Reported measurements

YbRu2 (MgZn2 type (C14), P63/mmc, 12 atoms per cell) by measurement -> conventional cell volume 206.8 Å³
YNi2 (Fd-3m, Z = 8, diffraction) by measurement -> conventional cell volume 360.9 Å³
NaTiFeO4 (alloy, Pnma, Z = 4, powder XRD) by measurement -> conventional cell volume 291.8 Å³
Rb4Hf3S14 (C2/c, 84 atoms per cell, 153 K, diffraction) by measurement -> conventional cell volume 2193 Å³
CuMn2O4 (spinel, Fd-3m, Z = 8, powder, XRD) by measurement -> conventional cell volume 573.4 Å³
NbIrSn (F-43m, Z = 4) by measurement -> conventional cell volume 235.8 Å³
SrCoO2.5 (brownmillerite, Ima2, 36 atoms per cell) by measurement -> conventional cell volume 480.1 Å³
Fe2SiS4 (Pnma, Z = 4, diffraction) by measurement -> conventional cell volume 519 Å³
Tl8.0Sn2.0Te6 (alloy, tetragonal, I4/mcm, Z = 2) by measurement -> conventional cell volume 1020 Å³
Na2YAgCl6 (alloy, R-3, hexagonal axes, 30 atoms per cell, diffraction) by measurement -> conventional cell volume 768.2 Å³
CeAuMg (P-62m, Z = 3) by measurement -> conventional cell volume 218.8 Å³
PbS (rock salt, Fm-3m, 8 atoms per cell, 1.2 K, neutron powder diffraction) by measurement -> conventional cell volume 206.2 Å³